{"formula": "CuCr2Se4 (Fd-3m, 56 atoms per cell)", "source": "experimental", "volume of the conventional unit cell [Å³]": 1104}
{"formula": "La2Be2GeO7 (P-421m, Z = 2, diffraction)", "source": "experimental", "volume of the conventional unit cell [Å³]": 294.2}
{"formula": "HfH8S2O12 (Fddd, Z = 8, 100 K, diffraction)", "source": "experimental", "volume of the conventional unit cell [Å³]": 1648}
{"formula": "Na4PuO5 (β, I4/m, Z = 2)", "source": "experimental", "volume of the conventional unit cell [Å³]": 254.7}
{"formula": "Bi2Se3O9 (P21/c, 56 atoms per cell, 293 K, diffraction)", "source": "experimental", "volume of the conventional unit cell [Å³]": 854.1}
{"formula": "CaCl2O8 (Pbca, 88 atoms per cell, 295 K, diffraction)", "source": "experimental", "volume of the conventional unit cell [Å³]": 1185}
{"formula": "K2PtBr6 (K2PtCl6 type, Fm-3m, Z = 4)", "source": "experimental", "volume of the conventional unit cell [Å³]": 1109}
{"formula": "Ba (bcc, Im-3m, 2 atoms per cell, 293 K)", "source": "experimental", "volume of the conventional unit cell [Å³]": 126.1}
{"formula": "C11H8ClN3O (P-1, 48 atoms per cell, 120 K, diffraction)", "source": "experimental", "volume of the conventional unit cell [Å³]": 500.1}
{"formula": "Cr2O3 (corundum, R-3c, hexagonal axes, 30 atoms per cell)", "source": "experimental", "volume of the conventional unit cell [Å³]": 289.1}
{"formula": "GdAl9Ni3 (R32, hexagonal axes, Z = 6, diffraction)", "source": "experimental", "volume of the conventional unit cell [Å³]": 1268}
{"formula": "CeNiSn (Pna21, Z = 4, diffraction)", "source": "experimental", "volume of the conventional unit cell [Å³]": 264.3}